{"compound": "rock-salt TiC", "method": "PBEsol", "directionally averaged linear coefficient of thermal expansion (CTE) at 300 K [×10⁻⁶ K⁻¹]": 5.452, "average Grüneisen parameter at 300 K": 1.544, "Cp (300 K) [J/(mol K)]": 34.16, "absolute entropy at 298.15 K [J/(mol K)]": 24.06, "lab value": "linear thermal expansion coefficient = 7.98 10⁻⁶/K (powder, 298 to 1273 K, high-temperature XRD), heat capacity = 33.79 J/(mol K) (298 K), standard entropy = 24.2 J/(mol K) (298 K)"}
{"compound": "InGaN2", "space_group": "R3m", "method": "PBEsol", "lowest Γ-point phonon frequency excluding acoustic modes (imaginary reported as negative) [cm^-1]": 102.9, "directionally averaged linear coefficient of thermal expansion (CTE) at 300 K [×10⁻⁶ K⁻¹]": 4.452, "linear thermal expansion coefficient perpendicular to the c axis at 300 K [×10⁻⁶ K⁻¹]": 5.104, "αc at 300 K [×10⁻⁶ K⁻¹]": 3.149, "average Grüneisen parameter at 300 K": 0.877, "Cp (300 K) [J/(mol K)]": 75.72}